When HfSc₃Na₃O₈ [R3̄m, no. 166] is calculated with DFT-r2SCAN, the enthalpy of formation is -3.21 eV atom⁻¹. We ran DFT-HSE06 on V(Y)-mediated Fe(Y) diffusion in YOF [R3̄m, no. 166] (rhombohedral, q=-3, unpaired electrons: 5) and found that its energy barrier for migration within the (0 0 1) plane is 3.07 eV and its highest transition-state energy among solute hops is 2.50 eV. We ran DFT-r2SCAN on Pt₂YB₂ [C2/c, no. 15] and found that its mean Bader charge on yttrium atoms is 1.87 e, its mean Bader charge on platinum atoms is -0.94 e and its mean Bader charge on boron atoms is 0.01 e. When the Zr₃Sc/amorphous ZrO₂ interface is calculated with r2SCAN with HSE06 band edges (remark: a learned potential made the glass; doubtful), the p-type barrier height is 4.246 eV. When Nb2MnSi3 [P63/mmc] is calculated with DFT-r2SCAN, the calculated energy gap is 0.00 eV. We ran rev-vdW-DF2 on an atomically thin sheet of h-BN (1 layer) and found that its cleaving energy is 0.35 J/m². We ran DFT-r2SCAN on BiCa₂Sr₂SbO [I4mm, no. 107] and found that its refractive index n⊥ for polarisation normal to c is 2.844 and its n (E ∥ c) is 2.708. When MgZnPt₂Sr [I4̄m2, no. 119] is calculated with PET-OMAD-S (machine-learned potential), the volume per atom is 20.1 Å^3/atom. We ran r2SCAN+rVV10 on InBi₂K₃S₆ [C2/m, no. 12] and found that its electron DOS mass mde is 0.73 m0, its effective density of states in the conduction band at 300 K is 1.6e+19 cm^-3, its energy separation to the next conduction band is 0.32 eV, its hole mass is 1.3 m0, its mdh* is 7.8 m0 and its VB effective density of states at 300 K is 5.5e+20 cm^-3. When Pb₃Mo₂Sb [Fmm2, no. 42] is calculated with DFT-r2SCAN, the min. optical phonon freq. at Γ (imag. as negative) is 47.01 cm^-1. We ran DFT-r2SCAN on Al₂Ga₂Sb₂O₉ [Pbam, no. 55] and found that its single-crystal elastic constant C11 is 180 GPa, its single-crystal elastic constant C12 is 91.8 GPa, its single-crystal elastic constant C13 is 66.0 GPa, its single-crystal elastic constant C22 is 179 GPa, its single-crystal elastic constant C23 is 77.8 GPa and its single-crystal elastic constant C33 is 253 GPa. We ran DFT-r2SCAN on RuBaP [P4/nmm, no. 129] and found that its enthalpy of formation is -0.99 eV atom⁻¹. When Ra₂RbIO₆ [R3̄, no. 148] is calculated with DFT-r2SCAN, the volume per atom is 17.8 Å^3/atom. We ran PBEsol+D3(BJ) on BaAl2Te4 [P4/nbm] and found that its volume per atom is 31.9 Å^3/atom. Experiment gives BaAl2Te4 (P4/nbm) a volume of 34.77 Å³/atom (diffraction). We ran DFT-PBEsol on RuOs [Pmma] and found that its bulk elastic modulus is 392 GPa. When the (01-12) surface of Sc2O3 [R-3c] is calculated with DFT-r2SCAN, the surface ionisation energy is 5.59 eV. We ran r2SCAN+U on NiBiLiF₆ [P4₂nm, no. 102] and found that its volume per atom is 13.1 Å^3/atom. We ran r2SCAN+rVV10 on BaCeAuSe2S [Cmcm] and found that its E_above_hull is 7 meV per atom, its cohesive energy is 4.95 eV atom⁻¹, its mass density is 6.90 g/cm3 and its formation energy with SOC is -1.798 eV atom⁻¹. When Ni₁₄MnNb [P4/mmm, no. 123] is calculated with DFT-r2SCAN, the D(EF) is 1.11 per eV per atom. When In₂ZnS₄ [R3m, no. 160] is calculated with DFT-HSE06, the calculated energy gap is 1.08 eV. As measured, In2ZnS4 (phase not stated) has a band gap of 2.6 eV (single crystal, photoelectric measurements). We ran r2SCAN shifted to the HSE06 gap on Al4GeS4 [Pa-3] and found that its static refractive index n(0) is 2.49, its optical permittivity ε_opt is 6.19, its real refractive index (589 nm) is 2.64, its Abbe value is 13, its direct optical absorption onset E_onset at 1 μm⁻¹ is 3.70 eV and its calculated excess of the optical onset over the energy gap is 0.15 eV. We ran DFT-HSE06 on Ni₃B₂O₆ [Pnnm, no. 58] and found that its calculated minimum direct band gap is 5.00 eV. We ran DFT-r2SCAN on TaPd5Al [P4/mmm] and found that its partial DOS of Ta 5d states at EF per eV and Ta atom is 1.25, its partial DOS of Pd 4d states at EF per eV and Pd atom is 0.097 and its partial DOS of Al 3p states at EF per eV and Al atom is 0.16. We ran DFT-r2SCAN on YInTeO6 [P-31c] and found that its single-crystal elastic constant C11 is 281 GPa, its single-crystal elastic constant C12 is 135 GPa, its single-crystal elastic constant C13 is 101 GPa, its single-crystal elastic constant C33 is 165 GPa, its single-crystal elastic constant C44 is 84.3 GPa and its single-crystal elastic constant C15 is 16.7 GPa. When electrons in Zn5TeSe4 [I-4m2] is calculated with r2SCAN with spin–orbit coupling, the (S²σ/τ)_max at T = 300 K is 1.4 ×10¹⁰ W/(m K² s), the (S²σ/τ)_max at T = 600 K is 3.8 ×10¹⁰ W/(m K² s) and the (S²σ/τ)_max at T = 900 K is 6.8 ×10¹⁰ W/(m K² s). We ran DFT-HSE06 on Na2CdSi2O6 [Pmn21] and found that its calculated minimum direct band gap is 4.80 eV and its calculated Eg^SOC is 4.80 eV. We ran DFT-r2SCAN on CdPt₅P [P4/mmm, no. 123] (remark: metallic, and in good metals electrons carry most of the heat) and found that its Wiedemann–Franz electronic thermal conductivity at 300 K is 47 W/m-K, its bulk/shear modulus ratio is 3.30, its longitudinal sound velocity is 4.27 km/s, its sound velocity vT (shear mode) is 1.98 km/s, its average sound velocity is 2.23 km/s, its θD is 266 K and its κL,min is 0.73 W/m-K. When Fe on Zn's site in kesterite Cu2ZnGeS4 [I-4] is calculated with r2SCAN with HSE06 band edges, the E_ZPL (electron capture, initial charge +1) is 1.47 eV, the E_rel (e⁻ capture at q = +1) is 0.10 eV, the emission maximum assuming radiative electron capture by a center of charge +1 is 1.37 eV and the photoluminescence linewidth at 300 K for recombination of a conduction-band electron with the defect in charge state +1 is 0.17 eV. When Al₂NiTa₆ [P6̄2m, no. 189] is calculated with DFT-r2SCAN, the absorption cross section per unit volume of a small sphere in water from 400 to 700 nm is 12 μm²/μm³ and the absorption cross section per unit volume of a small sphere in water from 700 to 1350 nm is 4.0 μm²/μm³. We ran r2SCAN+rVV10 on C₁₁H₁₇NO₆ [P2₁, no. 4] and found that its E_above_hull is 203 meV per atom, its cohesive energy is 4.59 eV atom⁻¹ and its mass density is 1.47 g/cm3. When MnS₂O₈ [C2/m, no. 12] is calculated with r2SCAN+U+rVV10 and HSE06, the maximum polar LO phonon wavenumber is 1377 cm^-1. We ran DFT-r2SCAN on La₂GeS₅ [P2₁/c, no. 14] (at 600 K) and found that its phonon frequency below which 50% of the heat is carried for a grain size of 100 nm is 40 cm^-1 and its phonon frequency below which 90% of the heat is carried for a grain size of 100 nm is 94 cm^-1.